Calculated properties

## MgSc$_6$S$_8$ (R3m)
r²SCAN results
volume: 19 A^3/atom

## ZrCrRu$_2$(110) surface (P4/mmm), t$_{film}$ = 4.5 Å
PET-OMat-S (machine-learned potential) results
surface energy: 1.8 J/m2

## Ag2WS4 (I-42m)
r²SCAN results
density ρ: 4.91 g cm⁻³
cohesive energy: 4.03 eV/atom

## YRu$_2$ (Fd$\bar{3}$m)
r²SCAN results
elastic shear modulus: 29 GPa
Young's modulus of elasticity: 84 GPa

## IrCu (Pmmn)
r²SCAN results
ν (Hill average): 0.329
longitudinal wave speed c$_L$ in a polycrystal: 4.696 km/s
transverse wave speed c$_T$ in a polycrystalline solid: 2.373 km/s
elastic-constant Debye temperature T$_D$: 335.3 K

## Zr$_2$HfC$_3$ (P$\bar{3}$m1), lattice parameters set to Zr$_2$TiC$_3$ values
r²SCAN results
density of states within about 0.2 eV of the Fermi energy: 0.126 states/eV per atom
intraband plasma frequency ω$_p$ (isotropic average): 3.355 eV
intraband plasma frequency ω$_p$ (E ∥ c): 3.383 eV
orientationally averaged ρλ figure of merit: 31.57 10⁻¹⁶ Ω m²
in-plane ρ$_0$ × λ (⊥ c): 32.30 10⁻¹⁶ Ω m²
product of resistivity and electron mean free path along the c direction: 30.20 10⁻¹⁶ Ω m²

## CdZnCl$_4$, 2D sheet
LDA+U results
remark: doubtful
hole effective mass m$_h$* harmonically averaged over directions: 0.936 m_0

## LiCuSb (P4/nmm)
r2SCAN, for the best-conducting or the mean polarisation results
E$_{pl}$ of the lowest plasmon mode (best-conducting or average polarization): 2.39 eV

## alpha-BiBr
r2SCAN+rVV10 results
hole effective mass in the heaviest direction: 2.59 m_0
energy separation between the highest and second-highest valence bands at the VBM k-point: 0.10 eV
minimum energy separation to the next conduction band for states near the CBM: 0.01 eV
minimum energy spacing between the highest and second-highest valence bands near the band edge: 0.03 eV

## CsZnBO3 (P213)
a calculation of effective masses (r2SCAN on HSE06's structure, without spin-orbit coupling) results
minimum eigenvalue of the hole effective-mass tensor: 5.97 m_0
hole effective mass in the heaviest direction: 5.97 m_0
energy separation between the highest and second-highest valence bands at the VBM k-point: 0.12 eV
minimum energy separation to the next conduction band for states near the CBM: 1.97 eV
minimum energy spacing between the highest and second-highest valence bands near the band edge: 0.00 eV
absolute CBM offset between spin channels: 0.00 eV

## Na$_3$Ca$_3$AlAs$_4$ (P6$_3$mc)
r2SCAN+rVV10 results
density ρ: 3.15 g cm⁻³
formation energy ΔE$_{cp}$ relative to the most competing phases: -35 meV/atom
cohesive energy: 3.41 eV/atom

## α-quartz SiO$_2$, +1.2% [0001] uniaxial strain
HSE06@PBE results
calculated min. direct gap: 7.937 eV
experimental value: unstrained SiO2 (P42/mnm): optical gap 8.75 eV (single crystal, 290 K, optical absorption threshold)

## Rb$_2$PtBr$_5$ (I4/mmm)
r2SCAN+rVV10 results
density ρ: 4.61 g cm⁻³
cohesive energy: 3.10 eV/atom

## MgNi$_6$CdN$_2$ (Fm$\bar{3}$m), temperature: 300
PET-OMat, anharmonic (SCPH), on a structure that the potential relaxed and DFT didn't results
MLIP-based SCPH lowest static phonon frequency of the superlattice at room temperature: 54 cm⁻¹
static frequency of the softest cell-doubling mode at room temperature (SCPH, machine-learned potential): 77 cm⁻¹
static frequency of the lowest-lying zone-centre optic mode, provided it is polar, at room temperature by SCPH with a machine-learning interatomic potential: 79 cm⁻¹
anharmonicity measure σ^A at room temperature (SCPH, MLIP): 0.27
F$_{vib}$(300 K, SCPH, MLIP): 4.0 meV/atom
SCPH stabilisation temperature with a machine-learned force field: 0.0 K

## Li$_2$CaGeO$_4$ (Pc)
r²SCAN results
calculated energy band gap: 4.5 eV

## ZrIn$_2$ (I4$_1$/amd)
r²SCAN results
RMS Fermi velocity v$_F$,rms: 5.78 10⁵ m/s
ratio of the second-smallest to the smallest plasma frequency: 1.1

## TaVN$_2$ (P$\bar{6}$m2)
r²SCAN results
stiffness matrix element C13: 176.1 GPa
stiffness matrix element C33: 705.2 GPa
stiffness matrix element C44: 194.6 GPa
intraband plasma frequency ω$_p$ (isotropic average): 2.733 eV
basal-plane Drude plasma energy ħω_p: 2.589 eV
intraband plasma frequency ω$_p$ (E ∥ c): 3.000 eV

## Ga$_2$AlN$_3$ (I$\bar{4}$m2)
optB88-vdW results
electron effective mass m*: 0.20 m_0

## Ba$_2$SrWO$_6$ (R$\bar{3}$)
HSE06@PBE results
calculated widest band gap in the vicinity of the Fermi level: 4.795 eV
calculated E$_{LUMO}$ − E$_{HOMO}$: 4.795 eV

## half-Heusler TiRuSb (F-43m)
r2SCAN+rVV10 results
volume: 19 A^3/atom

## FrFeF3 (C2/m)
r2SCAN+U results
density ρ: 6.26 g cm⁻³
formation energy ΔE$_{cp}$ relative to the most competing phases: -10 meV/atom

## TaNb$_3$S$_8$ (P3m1), lattice parameters set to TaNb$_3$Se$_8$ values
PBE+rVV10L results
remark: doubtful
density of states within about 0.4 eV of the Fermi energy: 0.703 states/eV per atom

## Hg5As2I4 (I-4)
r2SCAN+rVV10 results
E$_{form}$: -0.2 eV/atom

## Li$_2$PdAg$_2$ (P4/mmm)
r²SCAN results
net spin moment: 0.0 μ_B/atom

## ScAlN$_2$ (P$\bar{4}$m2)
GGA-PBEsol results
bulk elastic modulus: 169 GPa

## BaLa$_2$MgO$_5$ (I4/mcm)
r²SCAN results
volume: 15 A^3/atom

## Rb$_2$Na$_4$O$_3$ (R$\bar{3}$m)
r2SCAN+rVV10 results
E$_{form}$: -1.3 eV/atom

## HfZrCN (Pm), +1% [010] uniaxial strain
PET-OMat-S (machine-learned potential) results
energy relative to the unstrained structure: 1.452 meV/atom
uniaxial stress σ (positive in tension): 3.746 GPa

## U$_5$CS$_3$ (P6$_3$/mcm), without spin polarization
r²SCAN results
density ρ: 13.78 g cm⁻³
cohesive energy: 5.66 eV/atom
Fermi-level density of states: 1.852 per eV per atom

## wurtzite HgSe (P63mc)
GGA-PBE results
stiffness matrix element C44: 11.21 GPa
ν (Hill average): 0.358
longitudinal wave speed c$_L$ in a polycrystal: 2.824 km/s
transverse wave speed c$_T$ in a polycrystalline solid: 1.329 km/s
elastic-constant Debye temperature T$_D$: 142.1 K
experimental value: HgSe (F-43m): Poisson's ratio 0.361 (isotropic average of measured elastic constants), Debye temperature 151 K

## Na5InS2 (P4/nmm)
r2SCAN+rVV10 results
energy width ΔE of the transparent range above the lowest plasmon resonance: 0.37 eV
spectral bandwidth of optical hyperbolicity: 1.92 eV
C*: 42
CIELAB lightness: 68
redness (a*): 7
yellowness (b*): 42

## La$_3$TaSb$_5$ (P6$_3$/mcm)
r2SCAN+rVV10 results
density ρ: 8.07 g cm⁻³
formation energy ΔE$_{cp}$ relative to the most competing phases: 33 meV/atom
cohesive energy: 4.94 eV/atom
Fermi-level density of states: 0.28 per eV per atom